Simulation summary

crystal & symmetry & method & remark & heat of formation [eV atom⁻¹] & experiment \\
\hline
Ca$_{2}$Nb$_{2}$O$_{7}$ & #227 & r²SCAN & - & -3.2 & Ca2Nb2O7 (P21): formation enthalpy = -3346 kJ/mol (298.15 K) \\
TaFeRhZn & #216 & MACE-MPA-0 (machine-learned potential) & - & -0.3 & - \\
V3In & Cmcm & PET-OMAD-S (machine-learned potential) & doubtful: it relaxed to a cell whose proportions differ from the given one's by over 8% & 0.1 & - \\
TbPd2Sn & Fm-3m, cubic & r²SCAN & - & -0.9 & - \\
Ti2Au2C & P-3m1 & r²SCAN & - & -0.6 & - \\
Sr-åkermanite (Sr$_{2}$MgSi$_{2}$O$_{7}$) & #113 & PBE+D3 & - & -3.1 & formation enthalpy = -921.74 kcal/mol (298 K) \\
Hf2ZrPd2 & P4/mbm & r²SCAN & - & -0.5 & - \\
PbCu$_{9}$Cd$_{3}$Sb$_{3}$S$_{13}$ & #146 & HSE & - & -0.4 & - \\
Hg3PaTe2Cl6 & P21/c & r²SCAN+rVV10 & - & -1.3 & - \\
tetragonal YNbO4 & I41/a & GGA-PBEsol & - & -3.2 & - \\
MnTi$_{3}$O$_{8}$ & #10 & r²SCAN+U & - & -2.9 & - \\
ReMoPSb$_{3}$ & #8 & HSE & - & 0.0 & - \\